## ScRh4In3 (Im-3m)
r2SCAN results
ρ(300 K) for 8 nm × 8 nm wire from r2SCAN: 49.1 micro-ohm cm

## CoFe2Se4 (#12)
r2SCAN results
total magnetic moment per atom: 0.15 μB per atom

## LuNi3 (#166)
PBE results
total magnetic moment per atom: 0.12 μB per atom

## Tl2PbInCl5 (C2)
optB86b-vdW results
total magnetic moment per atom: 0.00 μB per atom

## GaAlN2 (#160), (0001) plane strained biaxially by +0.8%
PBEsol results
C13: 79.85 GPa
C33: 398.0 GPa
C44: 96.38 GPa
ΔE vs. the undeformed cell: 1.849 meV per atom
mean in-plane stress σ_∥ (positive = tensile): 3.633 GPa
Hill-averaged Poisson ratio: 0.251

## LaThP2 (R-3m)
r2SCAN results
r2SCAN full-QHA average linear CTE at 300 K: 7.6 ppm/°C
fraction of the positive thermal expansion cancelled by negative-Grüneisen phonons at 300 K (r2SCAN): 0.0 %

## GeHCl3 (#62)
r2SCAN+rVV10 results
volume per atom: 23.8 A^3/atom

## ZrSi2 (Cmcm), wavelength: 633, thickness: 10
PBEsol results
lowest principal plasma energy: 2.59 eV
principal plasma energy ratio ħω_p,mid/ħω_p,max: 0.92
reflectance (633 nm): 54 %
−ε_1/ε_2 at 633 nm: 0.00
lightness in CIE L*a*b* colour space: 79
CIELAB red–green component: -1

## Hf3Ge3N8 (#146)
PET-OMAD-S (machine-learned potential) results
softest optical mode frequency at q = 0 (negative if unstable): 58.77 cm⁻¹

## beta-Ge3N4, uniaxially strained by +2.4% along [0001]
HSE06@PBE results
calculated lowest direct band-gap energy E_dir: 3.192 eV

## Lu3N2 (#166)
r2SCAN results
volumetric mass density: 11.11 g/cm3
formation energy with respect to competing phases: 68 meV per atom
cohesive energy per atom: 6.10 eV atom⁻¹
Fermi-level density of states: 0.32 per eV per atom

## Lu2Bi2Hf3S12 (#12)
r2SCAN+rVV10 results
exfoliation energy: 18.4 meV/Å^2

## LuCrSe3 (#62)
r2SCAN+rVV10 results
site magnetic moment (max.): 2.87 Bohr magnetons
magnetisation μ_0M: 0.00 T
ferromagnetic stabilization energy relative to the lowest competing magnetic order: -2 meV per magnetic atom

## AlBNP (P-6m2), -2.4% biaxial strain in the (0001) plane, other dimensions held
PBE+D3(BJ) results
remark: doubtful
ε_s: 16.5

## Li2FeO3 (#12)
r2SCAN results
volumetric mass density: 3.98 g/cm3
formation energy with respect to competing phases: 37 meV per atom
cohesive energy per atom: 4.59 eV atom⁻¹

## lonsdaleite Si, +2.4% strain along [11-20], no Poisson relaxation
rSCAN results
calculated electronic band gap: 0.34 eV
lab value: unstrained Si (4-layer polytype, P63/mmc): band gap = 1.2 eV (optical transmission)

## PtSTe (P3m1)
r2SCAN results
density of electronic states g(E) within roughly 0.2 eV on either side of the Fermi level: 0.218 states/eV per atom
Fermi velocity averaged over the Fermi surface: 4.378 10⁵ m/s

## RbTl3SnTe4 (#218)
HSE06 results
calculated electronic band gap: 1.34 eV

## BeB2Se4 (#121)
HSE06 results
calculated minimum direct band gap: 2.18 eV

## Cs2BiReO6 (R3m)
HSE06 results
calculated electronic band gap: 3.85 eV

## Rh, 20 GPa
PBEsol results
unit cell dimension a: 3.711 Å
volumetric mass density: 13.38 g/cm3
average nearest-neighbor distance ⟨d_NN⟩: 2.624 Å
minimum first-shell coordination distance d_min of Rh: 2.624 Å
longest Rh–neighbour distance in the first coordination sphere: 2.624 Å
ΔV/V_0: -5.640 %
lab value: Rh (fcc, Fm-3m) at ambient pressure: a = 3.8 Å (298 K), density = 12.44 g/cm³ (293 K)

## HfTiGe2Si2 (#22)
r2SCAN results
bulk modulus K: 132 GPa

## ZrSi (Cmcm)
PBE results
density of electronic states g(E) within roughly 0.4 eV on either side of the Fermi level: 0.431 states/eV per atom

## CaMgNH (#119)
PET-MAD-S 1.6 (machine-learned potential) results
softest optical mode frequency at q = 0 (negative if unstable): 135.3 cm⁻¹